Simulation summary

Rb4Pu3SnTe8 (R-3m) / r²SCAN+rVV10 / average volume per atom: 38.3 A^3/atom
CoSF (P3m1) / r²SCAN+rVV10 / average volume per atom: 13.5 A^3/atom
YScMg4 (F-43m) / DFT (r2SCAN) / average volume per atom: 24.8 A^3/atom
Mg2CuAg (P4/mmm) / DFT (r2SCAN) / average volume per atom: 16.6 A^3/atom
MgCdVO4 (Cm) / HSE12 / average volume per atom: 12.2 A^3/atom
PrZrCl7 (P-1) / r²SCAN+rVV10 / average volume per atom: 31.1 A^3/atom
PtAgIr6 (P4/mmm) / optB88-vdW / average volume per atom: 15.1 A^3/atom
WPt5 (P-62m) / hybrid DFT (HSE06) / average volume per atom: 15.1 A^3/atom
MnPt7 (Cmmm), -0.75% biaxial strain in the (001) plane / SevenNet-l3i5 (machine-learned potential) / average volume per atom: 15.2 A^3/atom
NiIr3Sb12 (R-3) / DFT (r2SCAN) / average volume per atom: 25.2 A^3/atom
Ge9Sb2 (Pmma) / DFT (r2SCAN) / average volume per atom: 25.6 A^3/atom
BaZnO2 (Pnma) / DFT (r2SCAN) / average volume per atom: 16.3 A^3/atom [measured: BaZnO2 (P3121): volume = 16.84 Å³/atom (diffraction)]
AmO2 (Fm-3m) / DFT (r2SCAN) / average volume per atom: 13.0 A^3/atom [measured: volume = 12.95 Å³/atom (diffraction)]
K5Np3O12 (P-62m) / DFT (r2SCAN) / average volume per atom: 17.2 A^3/atom
Th2N2ClF (R3m) / DFT (r2SCAN) / average volume per atom: 18.9 A^3/atom
MgPb2SSe2 (P3m1) / DFT (PBEsol) / average volume per atom: 24.8 A^3/atom
BaSrNi2Ru2Ge4 (C222) / MACE-MPA-0 (machine-learned potential) / average volume per atom: 20.3 A^3/atom
Co2Ir (C2/m) / DFT (r2SCAN) / average volume per atom: 12.3 A^3/atom
La3MgC (Pm-3m) / DFT (r2SCAN) / average volume per atom: 29.8 A^3/atom
BiSbS3 (C2/m) / r²SCAN+rVV10 / average volume per atom: 25.5 A^3/atom
Ag2CuAsSe4 (I-4) / DFT (r2SCAN) / average volume per atom: 24.3 A^3/atom
Mg5Pd4Ag (P4/mmm) / DFT (r2SCAN) / average volume per atom: 16.2 A^3/atom
Ba3Ge2Te6 (I4/mmm) / r²SCAN+rVV10 / average volume per atom: 37.1 A^3/atom
TiAlRu (Pmmm), 1 + 1 superlattice / MS-PBEl / average volume per atom: 14.6 A^3/atom